First-principles data

[r2SCAN+U] O3V2 (space group P1): vanadium 3d occupation number per atom = 3.1, mean energy of the filled vanadium 3d states measured from the valence band edge = -2.54 eV, oxygen 2p occupation number per atom = 5.0, mean energy of the filled oxygen 2p states measured from the valence band edge = -4.66 eV
[HSE06] Cu2HfP2 (space group P-3m1), at 8 GPa: N(E) within ~0.2 eV of EF = 0.078 states/eV per atom
[r2SCAN] Rh4Sc3Ta (space group P4/mmm): spectral width of the hyperbolic regime = 0.00 eV, ⟨ε2^inter⟩ (800–2500 nm) = 40
[r2SCAN] Pd3RhTi4 (space group P4/mmm): Fermi-level density of states = 0.85 per eV per atom
[r2SCAN] B2CaS6Sn (space group R-3), at 300 K: lattice thermal conductivity along the a axis within a single 100 nm grain = 1.9 W/m·K, b-axis κph within one 100 nm crystallite = 1.9 W/m·K, c-axis lattice thermal conductivity of a single 100 nm grain = 1.4 W/m·K
[r2SCAN] Ag2Ga7Sr3 (space group R-3m): first-neighbor distance r(Ag–Ga) = 2.71 angstrom, minimum Ga–Ga interatomic distance = 2.76 angstrom, first-neighbor distance r(Sr–Ag) = 3.30 angstrom, first-neighbor distance r(Sr–Ga) = 3.30 angstrom
[r2SCAN + spin-orbit coupling] BaO6TeZr (space group P-31c), positive charge carriers (holes): Seebeck coefficient at 300 K and a carrier concentration of 1e+18 cm⁻³ = 692 μV/K, Seebeck coefficient at 300 K and a carrier concentration of 1e+19 cm⁻³ = 494 μV/K, Seebeck coefficient at 300 K and a carrier concentration of 1e+20 cm⁻³ = 300 μV/K, Seebeck coefficient at 300 K and a carrier concentration of 1e+21 cm⁻³ = 120 μV/K
[r2SCAN] CoSSb (space group Pbca): average volume per atom = 16.8 Å³/atom [measured: volume = 16.90 Å³/atom (diffraction)]
[r2SCAN+U] BaCoO2 (space group P3_121): heat of formation = -2.09 eV per atom
[r2SCAN] Ti4MnSb2 (space group I4/mcm): minimum Mn–Mn interatomic distance = 2.49 angstrom, first-neighbor distance r(Ti–Mn) = 2.58 angstrom, first-neighbor distance r(Ti–Sb) = 2.84 angstrom
[r2SCAN] AtBaBiO6 (space group P312): hole effective mass mh* in the (001) plane = 5.0 mₑ, hole mass parallel to the c-axis = 36 mₑ
[r2SCAN] InIr2Sc (space group P4/mmm): electron-phonon interaction constant λel-ph = 0.10, Σλ_ν/λ for the three lowest phonon branches (ν = 1–3) = 54 %, Tc = 0.00 K, superconducting Tc from anisotropic theory = 0.00 K, renormalized Sommerfeld coefficient γ0(1 + λep) = 2.0 mJ/(K² mol of formula units), electronic density of states N(EF) for both spin directions = 0.19 per eV per atom